r2SCAN run on YRh2Ga in No. 166 finished: compression modulus = 154 GPa
PBEsol run on Cd2Hg2S3Se in No. 38 finished: compression modulus = 58 GPa
r2SCAN+U run on CuTa2O6 in No. 14 finished: compression modulus = 189 GPa
r2SCAN run on LaAs2P in No. 6 finished: compression modulus = 66 GPa
r2SCAN run on RuPd4PtSi3 in No. 38 finished: compression modulus = 193 GPa
SevenNet-l3i5 (machine-learned potential) run on Zr4GaCdC2 in No. 187 finished: compression modulus = 103 GPa
r2SCAN run on LaMnSi2 in No. 63 finished: compression modulus = 85 GPa
r2SCAN+rVV10 run on La4AsTe3 in No. 65 finished: compression modulus = 62 GPa
SevenNet-l3i5 (machine-learned potential) run on Nb2CSb MAX phase in No. 194 finished: compression modulus = 156 GPa
r2SCAN run on Fe2Ni in Cmcm finished: compression modulus = 185 GPa; vs experimental value: Fe2Ni (alloy, Fm-3m): bulk modulus = 101.6 GPa (298 K, adiabatic)
r2SCAN run on CuAu4ZnAl2 in No. 166 finished: compression modulus = 146 GPa
Stillinger-Weber (force field) run on CdZn3Se3Te in No. 44 finished: compression modulus = 66 GPa
PBEsol run on BaPdAuGa in No. 160 finished: compression modulus = 60 GPa
r2SCAN+U run on MgFeIrO6 in No. 163 finished: compression modulus = 168 GPa
r2SCAN+rVV10 run on Cs2PdI2Br4 in No. 139 finished: compression modulus = 18 GPa
r2SCAN run on Sr2CuRhO5 in No. 36 finished: compression modulus = 100 GPa
r2SCAN run on Mg2CrIr5B2 in No. 127 finished: compression modulus = 232 GPa
r2SCAN+U run on M'-type LuTaO4 finished: compression modulus = 135 GPa
r2SCAN+U run on MgMnSiO4 olivine finished: compression modulus = 129 GPa
r2SCAN+rVV10 run on BaCaSb in No. 129 finished: compression modulus = 31 GPa
r2SCAN run on MnFe2B4 in No. 71 finished: compression modulus = 233 GPa
r2SCAN run on CaFeAl4 in No. 51 finished: compression modulus = 73 GPa
PBEsol run on Sb4N6O in No. 58 finished: compression modulus = 57 GPa
r2SCAN run on FeRhPt in No. 63 finished: compression modulus = 226 GPa
PBEsol run on Sn3STe2 in No. 12, at the lattice parameters of Ge3STe2 finished: compression modulus = 97 GPa
r2SCAN run on Co2Pt3 in I4/mmm finished: compression modulus = 237 GPa
r2SCAN run on Sc2ZnAl3 in No. 194 finished: compression modulus = 92 GPa
r2SCAN run on Ta3GeC2 in P63/mmc finished: compression modulus = 251 GPa
PET-OMAD-S (machine-learned potential) run on HfNb3CN3 in No. 221 finished: compression modulus = 279 GPa
r2SCAN run on NbMn in No. 221 finished: compression modulus = 232 GPa
r2SCAN run on Cs2Rb4O in No. 139 finished: compression modulus = 3 GPa
MACE-MPA-0 (machine-learned potential) run on WCo3CuAl3 in No. 99 finished: compression modulus = 172 GPa